Simulation summary

We ran r²SCAN on LaNi₂Ga₄ [Pnma, No. 62] and found that its closest Ni–Ga contact distance is 2.35 Å and its closest La–Ga contact distance is 3.17 Å.

When MnInO₃ [R3m, No. 160] is calculated with r²SCAN, the G-modulus is 65 GPa and the E is 175 GPa.

We ran r²SCAN+rVV10 on C₉H₆FeO₈ [P1̄, No. 2] and found that its electron density-of-states effective mass is 14 m_e, its effective density of states at the conduction band edge at 300 K is 1.3e+21 per cm³, its energy separation to the next conduction band is 0.02 eV, its m_h is 15 m_e, its hole DOS mass m_dh is 12 m_e and its VB effective density of states at 300 K is 1.1e+21 per cm³.

We ran r²SCAN on La₂MgZrO [P4/mmm, No. 123] and found that its O 2p orbital occupancy per atom is 4.8 and its occupied O 2p band centre relative to E_F is -5.94 eV.

We ran r²SCAN on the (001) surface plane of YTa₆C₃S₆ [C2/m, No. 12] (terminated by a half layer of Y over 3 S) and found that its γ_surf is 1.00 J/m^2.

We ran r²SCAN with HSE06 band edges on the oxygen vacancy (V_O) in cubic BaSnO₃ (at the allowed chemical potentials that minimize its formation energy) (remark: further charges may be stable) and found that its formation energy at the VBM for charge state +2 is -3.66 eV, its formation energy at the VBM for charge state +1 is -1.34 eV and its formation energy at the VBM for charge state 0 is 1.13 eV.

We ran DD-RSH-CAM on the iodine vacancy (V_I) in Ac₃Si₂S₈I [C2/c, No. 15] and found that its (+/-) CTL above the VBM is 3.48 eV and its (+/-) CTL below the CBM is 1.13 eV.

When Sc₅RuGa₂ [Pbam, No. 55] is calculated with r²SCAN, the reflectivity for light of wavelength 450 nm is 46 %, the reflectivity for light of wavelength 550 nm is 49 %, the reflectivity for light of wavelength 633 nm is 55 % and the reflectivity for light of wavelength 650 nm is 55 %.

We ran r²SCAN+rVV10 on Ag₃SnCl₈ [C222, No. 21] (remark: without LO-TO splitting) and found that its highest phonon wavenumber at q = 0 (without LO–TO splitting) is 304 cm⁻¹.

When CdZnSe₂ [P4̄m2, No. 115] is calculated with r²SCAN+rVV10, the G-modulus is 20 GPa and the E is 55 GPa.

We ran r²SCAN+rVV10 on C₁₆H₁₈OS [P1̄, No. 2] and found that its energy above the ground-state hull is 151 meV atom⁻¹, its cohesive energy per atom is 4.84 eV per atom and its D_calc is 1.37 g/cm³.

We ran r²SCAN+rVV10 on the neutral barium vacancy (V_Ba) in BaSe₃ [P4̄2₁m, No. 113] (Ba-rich regime) and found that its energy of formation with atoms fixed at their unrelaxed positions is 7.06 eV and its total moment difference (final − initial) is 0.0 μB.

We ran r²SCAN+rVV10 on NaTl₄Np₃S₈ [R3̄m, No. 166] and found that its net spin moment is 0.62 Bohr magnetons per atom.

We ran r²SCAN+U on Mn₁₁Ta₄O₂₁ [P3̄c1, No. 165] and found that its elastic tensor component C11 is 242 GPa, its elastic tensor component C12 is 140 GPa, its elastic tensor component C13 is 99.6 GPa, its elastic tensor component C33 is 232 GPa, its elastic tensor component C44 is 43.7 GPa and its elastic tensor component C14 is -7.0 GPa.

We ran r²SCAN+rVV10 on fcc Au(100)/rhombohedral NaYS₂(101̄4), coincidence cell 2 (remark: this method failed a lab check: work of separation) and found that its interface separation energy is 0.937 J/m^2.

We ran rigid-ion Morse (force field) on h-MgO [P63/mmc] (at 8 GPa) and found that its atomic volume is 10.7 Å^3/atom. As measured, MgO (Fm-3m) at ambient pressure has a volume of 9.34 Å³/atom (diffraction).

We ran SCAN+rVV10 on SrOsF6 [R-3m] (remark: doubtful) and found that its CBM effective mass is 6.16 m_e.

We ran HSE06 on ErCu3O2(SeO3)2Cl [Pmmn] and found that its ε_inf is 3.74, its refractive index (RI) is 1.93, its refractive index anisotropy (Δn) is 0.073, its R (below E_g) is 0.101 and its electronic polarisability is 23.4 Å³ per formula unit.

When amorphous Ta90Sc10 oxide is calculated with r²SCAN+rVV10 (remark: a learned potential made the glass), the material density is 7.322 g/cm³, the E is 96.027 GPa, the mean cation coordination number is 5.728, the bond length averaged over all bonds is 1.978 Å and the E_form is -3.088 eV per atom.

We ran r²SCAN on W₂IrPt [Pmmm, No. 47] and found that its DOS at the Fermi level (SOC included) is 0.55 per eV per atom and its cohesive energy E_c including the spin-orbit interaction is 6.92 eV per atom.

We ran r²SCAN+rVV10 on Ta₄CTe₈ [Pbam, No. 55] and found that its Te 5p orbital occupancy per atom is 4.1 and its occupied Te 5p band centre relative to E_F is -3.31 eV.

When n-type carriers in RbGeBr₃ [Pna2₁, No. 33] is calculated with r²SCAN + spin-orbit coupling, the absolute Seebeck coefficient S(T = 900 K) at doping level N = 1e+18 cm⁻³ is -694 μV/K, the absolute Seebeck coefficient S(T = 900 K) at doping level N = 1e+19 cm⁻³ is -497 μV/K, the absolute Seebeck coefficient S(T = 900 K) at doping level N = 1e+20 cm⁻³ is -308 μV/K and the absolute Seebeck coefficient S(T = 900 K) at doping level N = 1e+21 cm⁻³ is -145 μV/K.

When the neutral hydrogen interstitial (Hᵢ) in Au₄Al [I4/m, No. 87] (cell size N_atoms = 25) is calculated with PBEsol, the max. displacement of host atoms is 0.075 Å.

We ran AM05 on TiFe₃Al₂ [P4/mmm, No. 123] (-2.4% (001) biaxial strain) and found that its net spin moment is 0.21 Bohr magnetons per atom.

When MgTiGa₂ [P4/mmm, No. 123] (under uniaxial strain of +0.8% in the [001] direction) is calculated with PBEsol (remark: without LO-TO splitting), the highest phonon wavenumber at q = 0 (without LO–TO splitting) is 325 cm⁻¹.

We ran r²SCAN on TiO(SeO₄) [Pnma, No. 62] and found that its D_calc is 3.29 g/cm³.

We ran PBEsol on ZrRhBi [F4̄3m, No. 216] (-1% (001) biaxial strain) and found that its lowest q = 0 optical phonon frequency ν_opt (minus sign if imaginary) is 158.0 cm⁻¹.

We ran r²SCAN on Sr₂Ag(PO₄)₂ [C2/m, No. 12] (at T = 600 K) and found that its frequency at which the normalised accumulated lattice thermal conductivity for 100 nm crystallites reaches 50% is 60 cm⁻¹ and its frequency at which the normalised accumulated lattice thermal conductivity for 100 nm crystallites reaches 90% is 262 cm⁻¹.

We ran r²SCAN on Y₆Ge₂Se₃S [C2/m, No. 12] and found that its Drude plasma energy ħΩ_p is 3.88 eV, its Fermi-surface rms average of v_F is 7.09 ×10⁵ m/s, its ρλ is 23.8 ×10⁻¹⁶ Ω m², its minimum plasma frequency is 3.63 eV, its Drude plasma energy (maximum over directions) is 4.03 eV and its ρλ along the most favorable axis is 21.9 ×10⁻¹⁶ Ω m².

When RbAgBeBr4 [P21/m] is calculated with HSE06, the theoretical band gap E_g is 4.36 eV.

When MnOF [C2/m, No. 12] is calculated with r²SCAN+U, the logarithmic volume derivative of the magnetic moment is 0.17 and the B is 110 GPa.

We ran r²SCAN with HSE06 band edges on fluorine on the sulfur site (F_S) in CuScHfS₄ [Imma, No. 74] (8i site at (0.24, 0.25, 0.01), under the growth conditions most favorable for the defect) (remark: further charges may be stable) and found that its formation energy at the VBM for charge state +1 is -0.09 eV and its formation energy at the VBM for charge state 0 is 0.81 eV.